Crystal	Symmetry	Case	Theory	Remark	Result	experiment
Ag₂ZnPbO₄	I4̄	-	DFT (r2SCAN)	-	lowest q = 0 optical phonon frequency ν_opt (minus sign if imaginary) 35.36 1/cm	-
2H-SnS2	P-3m1	+2.25% shear strain between [1-100] and [0001]	rev-vdW-DF2	-	lowest q = 0 optical phonon frequency ν_opt (minus sign if imaginary) 192.0 1/cm; orientation-averaged phonon thermal conductivity at 300 K 9.388 W/(m·K); lattice thermal conductivity perpendicular to the c axis at 300 K 13.05 W/(m·K); mean phonon thermal conductivity κph at 300 K, excluding phonon-isotope scattering 9.569 W/(m·K)	SnS2 (P-3m1): thermal conductivity = 3.45 W/(m K) (nanostructure, 16 nm, in the basal plane, 295 K, microfabricated thermoelectric measurement platform)
MgZnHg₄Se₄Te₂	Cm	at 2 GPa	PET-MAD-S 1.6 (machine-learned potential)	-	lowest q = 0 optical phonon frequency ν_opt (minus sign if imaginary) 18.06 1/cm	-
LaGeN2F	Cmcm	-1.6% uniaxial strain along [100]	DFT (r2SCAN)	-	lowest q = 0 optical phonon frequency ν_opt (minus sign if imaginary) 57.96 1/cm	-
Ga₃AlAsSb₃	Pmm2	-2.4% biaxial strain in the (100) plane	DFT (PBEsol)	-	lowest q = 0 optical phonon frequency ν_opt (minus sign if imaginary) 46.65 1/cm	-
MgYAlSn₂	P3m1	-	PET-OMat-S (machine-learned potential)	-	lowest q = 0 optical phonon frequency ν_opt (minus sign if imaginary) 75.48 1/cm	-
PbSi6C2Ge5	R3m	-	DFT (r2SCAN)	-	lowest q = 0 optical phonon frequency ν_opt (minus sign if imaginary) 40.33 1/cm	-
Ba₂HfZrO₆	P4/mmm	-2.4% biaxial strain in the (001) plane	DFT (r2SCAN)	-	lowest q = 0 optical phonon frequency ν_opt (minus sign if imaginary) -52.91 1/cm	-
Pd₂CuGa	P4/mmm	-	PET-OMat-S (machine-learned potential)	-	lowest q = 0 optical phonon frequency ν_opt (minus sign if imaginary) 107.4 1/cm	-
SrCaAg₂Zn₂Si₄	C222	-	hybrid DFT (HSE06)	-	lowest q = 0 optical phonon frequency ν_opt (minus sign if imaginary) 79.13 1/cm	-
C₂H₆Zn	P2₁/c	at 2 GPa	MACE-MPA-0+D3(BJ) (machine-learned potential)	doubtful: it relaxed to a cell whose proportions differ from the given one's by over 8%	lowest q = 0 optical phonon frequency ν_opt (minus sign if imaginary) 37.61 1/cm	-
Ta₆Te₃S	Amm2	-2% uniaxial strain along [010]	r2SCAN+D3(BJ)	-	lowest q = 0 optical phonon frequency ν_opt (minus sign if imaginary) 32.30 1/cm	-
NiAu₃	P4/mmm	-	EAM (force field)	-	lowest q = 0 optical phonon frequency ν_opt (minus sign if imaginary) 65.11 1/cm	-
NaHClBr	Cm	+1.5% biaxial strain in the (100) plane	DFT (PBEsol)	-	lowest q = 0 optical phonon frequency ν_opt (minus sign if imaginary) 71.34 1/cm; average high-frequency dielectric constant 2.578; n∞ (orientational average) 1.606	-
RbAgGaF₅	Pmmm	-	PET-MAD-S 1.6 (machine-learned potential)	-	lowest q = 0 optical phonon frequency ν_opt (minus sign if imaginary) 37.73 1/cm	-
Ta3N	P-6m2	-	PET-MAD-S 1.6 (machine-learned potential)	-	lowest q = 0 optical phonon frequency ν_opt (minus sign if imaginary) -33.43 1/cm	-
ZrCdGa2	P4/mmm	-	DFT (r2SCAN)	-	lowest q = 0 optical phonon frequency ν_opt (minus sign if imaginary) 110.4 1/cm	-
La₄Ru₄Si₃Ge	I4mm	-	DFT (r2SCAN)	-	lowest q = 0 optical phonon frequency ν_opt (minus sign if imaginary) 84.93 1/cm	-
MgCd₂HgTe₄	P4̄2m	at 4 GPa	hybrid DFT (HSE06)	-	lowest q = 0 optical phonon frequency ν_opt (minus sign if imaginary) 14.93 1/cm	-
In₂GaAlO₆	P6̄m2	+1.6% biaxial strain in the (0001) plane	DFT (r2SCAN)	-	lowest q = 0 optical phonon frequency ν_opt (minus sign if imaginary) 92.25 1/cm; orientation-averaged phonon thermal conductivity at 300 K 18.07 W/(m·K); lattice thermal conductivity perpendicular to the c axis at 300 K 18.63 W/(m·K); phonon thermal conductivity along the c-axis at 300 K 16.97 W/(m·K); mean phonon thermal conductivity κph at 300 K, excluding phonon-isotope scattering 18.13 W/(m·K)	-
Sr2AgZn	Amm2	-	DFT (r2SCAN)	-	lowest q = 0 optical phonon frequency ν_opt (minus sign if imaginary) 84.15 1/cm	-
PbGe₇	P4̄m2	-	HSE12	-	lowest q = 0 optical phonon frequency ν_opt (minus sign if imaginary) 43.69 1/cm	-
scheelite-type YVO4	I41/a	-3% biaxial strain in the (100) plane	r2SCAN+D3(BJ)	-	lowest q = 0 optical phonon frequency ν_opt (minus sign if imaginary) 153.3 1/cm; average high-frequency dielectric constant 4.736; n∞ (orientational average) 2.176	unstrained YVO4 (tetragonal, I41/amd): refractive index = 2.1 (single crystal, average index)
KCd₂BO₃BrCl	R3	-	DFT (PBEsol)	-	lowest q = 0 optical phonon frequency ν_opt (minus sign if imaginary) 28.06 1/cm; average high-frequency dielectric constant 2.660; n∞ (orientational average) 1.631; birefringence (ne − no) 0.021	-